Computed values

Ta2VPt3 [Pmma] | r2SCAN | resistivity times mean free path along worst axis: 25.0 ×10⁻¹⁶ Ω m²
amorphous Sb20Ge18Se62 | r2SCAN+rVV10 (remark: a learned potential made the glass) | mean Born charge (Ge): 2.50 e | mean Born charge (Sb): 2.91 e | mean Born charge (Se): -1.66 e
monoclinic In₂AuCsTe₄ [C2/c], temperature: 300 | Boltzmann equation in PET-MAD, on a structure that the potential relaxed and DFT didn't | mean width of the phonons, as a share of their frequency, at 300 K by the Boltzmann equation in a learned potential: 16.76 %
monoclinic Mo₂NbY₅O₁₆ [P2/c] | PBEsol | volume: 12.3 Å³ per atom
SrPtTeO6 [P312] | r2SCAN | electron Frohlich coupling: 4.09 | electron polaron binding: 206 meV | electron polaron mass: 7.4 m_e | hole Frohlich coupling: 4.58 | hole polaron binding: 239 meV | hole polaron mass: 13 m_e
hexagonal Cr₂As [P6̄2m] | r2SCAN | volume: 15.2 Å³ per atom [experiment: Cr2As (P4/nmm): volume = 13.64 Å³/atom (diffraction)]
tetragonal Rh₂MgSrGe₂ [P4mm] | r2SCAN | unscreened plasma energy of free electrons: 3.60 eV | least unscreened plasma energy over polarisations: 3.39 eV | lowest plasmon: 13.84 eV | sunlight absorbed by an opaque piece: 49 % | daylight through a 10 nm film: 29 % | width of hyperbolic range: 0.00 eV
tetragonal Cu₂YLaO₂Se₂ [P4mm] | r2SCAN | bulk modulus: 86 GPa
tetragonal AuAgRu₄Y₆ [I4/mmm] | r2SCAN | density: 8.262 g/cm³ | mean distance to the nearest neighbour: 2.952 Å | lattice constant a: 4.860 Å | lattice constant c: 21.15 Å | mean distance from Au to its 14 nearest neighbours: 3.272 Å | mean distance from Ag to its 14 nearest neighbours: 3.271 Å
rhombohedral Lu₄Sr₃O₉ [R3] | HSE06 | theoretical least direct gap: 4.97 eV
monoclinic C₈H₆Br₂O₂ [P2₁/c] | r2SCAN+rVV10 | mean Bader charge (C): 0.19 e | mean Bader charge (H): 0.20 e | mean Bader charge (O): -1.24 e | mean Bader charge (Br): -0.09 e
trigonal antimony triiodide, antimony vacancy (V_Sb) | r2SCAN+rVV10 with HSE06 band edges (remark: further charges may be stable) | zero phonon line (electron capture at charge -2): 1.80 eV | relaxation energy (electron capture at charge -2): 0.76 eV | mean phonon energy (electron capture at charge -2): 14 meV | lower bound on the Huang Rhys factor (electron capture at charge -2): 56.0 | classical barrier to nonradiative capture (electron capture at charge -2): 0.35 eV | emission peak if radiative (electron capture at charge -2): 1.04 eV
monoclinic ZrHfSc₂P₄ [P2/m] | r2SCAN | elastic constant (C11): 225 GPa | elastic constant (C12): 61.2 GPa | elastic constant (C13): 83.4 GPa | elastic constant (C22): 226 GPa | elastic constant (C23): 83.3 GPa | elastic constant (C33): 201 GPa
rhombohedral ZnInGaO₄ (indium gallium zinc oxide) [R3m], nitrogen interstitial (Nᵢ) | r2SCAN with HSE06 band edges (remark: further charges may be stable) | zero phonon line (electron capture at charge +3): 1.68 eV
Y4MgZn [P4/mmm] | PBEsol | lowest optical phonon at the zone centre (negative if imaginary): 68.77 cm⁻¹
BaFeO2 [P42/mmc] | r2SCAN+U | energy above competing phases: 29 meV/atom